Calculated properties

| crystal | symmetry | system | observed | functional | remark | magnetic moment [μB/atom] |
|---|---|---|---|---|---|---|
| LiP (lithium monophosphide) | P21/c, No. 14 | - | - | r2SCAN | - | 0.00 |
| delafossite CuFeO2 | R-3m | - | saturation moment per atom 1.25 μB (delafossite, rhombohedral, powder, in a saturating field, 8 K, pulsed-field magnetization) | r2SCAN | in its own antiferromagnetic order | 0.00 |
| Ta6Co16Ge7 | Fm-3m | - | - | r2SCAN | - | 0.00 |
| C6 Na3 S1 | P21/m, No. 11 | - | - | PBEsol | - | 0.00 |
| Ag3 Br6 Lu1 | P2/c, No. 13 | - | - | r²SCAN+rVV10 | - | 0.00 |
| Mg5 Mo2 O8 | P-3, No. 147 | - | - | r²SCAN+U | - | 0.00 |
| Li1 O4 Si1 V1 | Pnma, No. 62 | - | - | r²SCAN+U | the magnetic order is undecided | 0.29 |
| Pt3 Ru1 Si4 V2 | P-4m2, No. 115 | P = 15 GPa | - | PBEsol | - | 0.13 |
| Au2 Fe1 Ga1 | Fm-3m, No. 225 | - | - | v2-sregTM | not the ground state | 0.75 |
| CoPd5 | P-6m2 | -0.8% biaxial strain in the (0001) plane | - | r²SCAN+rVV10 | - | 0.65 |
| Co1 Cr3 | Pm-3n, No. 223 | uniaxially strained by +1.6% along [001] | - | HSEsol | - | 0.74 |
| Cu2 F5 Li1 | Cmcm, No. 63 | - | - | r2SCAN | - | 0.00 |
| Cr1 Ir3 | P63/mmc, No. 194 | uniaxially strained by +2.25% along [0001] | - | r2SCAN | - | 0.25 |
| Ag4 As2 O5 | Pnna, No. 52 | - | - | r2SCAN | - | 0.00 |
| Cu3 O4 | Pm-3n, No. 223 | - | - | r²SCAN+U | the magnetic order is undecided | 0.01 |
| MnCoZn2 | P4/mmm | - | - | PBEsol | - | 1.07 |
| Ti3MnFe4Co4AlSi3 | P4/mmm | - | - | r2SCAN | the magnetic order is undecided | 0.38 |
| C1 Ca2 Mn2 Si2 | I4/mmm, No. 139 | - | - | r²SCAN+rVV10 | - | 0.00 |
| LaNiO3 | R-3c | - | - | r2SCAN | - | 0.20 |
| Ag3 F6 Ir1 | P21/c, No. 14 | - | - | r2SCAN | - | 0.00 |
| La5Ge2Bi | I4/mcm | - | - | r2SCAN | - | 0.46 |
| B4 Hf3 Tl2 | P-6m2, No. 187 | - | - | r2SCAN | - | 0.00 |
| Fe1 Pd2 Te6 | C2/m, No. 12 | - | - | r²SCAN+rVV10 | - | 0.00 |
| Ba3 Hf2 O9 Sc1 | P-3m1, No. 164 | - | - | r2SCAN | - | 0.07 |
| Ni1 Pd2 | I4/mmm, No. 139 | antiferromagnetic order between adjacent (110) planes | - | r2SCAN | - | 0.00 |
| Tb2O2S (terbium oxysulfide) | P-3m1, No. 164 | - | - | WC | - | 2.40 |
| Al3 Au4 Zr2 | Cmce, No. 64 | - | - | r2SCAN | - | 0.08 |
| Al1 Ca2 Ge1 | Amm2, No. 38 | - | - | r2SCAN | - | 0.00 |
| stannite copper magnesium tin selenide | - | - | - | HSE06 | - | 0.00 |
| CoPt4Ni3 | I4/mmm | - | - | r2SCAN | - | 0.79 |
| ordered Hg0.375Zn0.625Se | P-4, No. 81 | - | - | r²SCAN+rVV10 | - | 0.00 |
| Sn5 Te6 | R-3m, No. 166 | - | - | r²SCAN+rVV10 | - | 0.00 |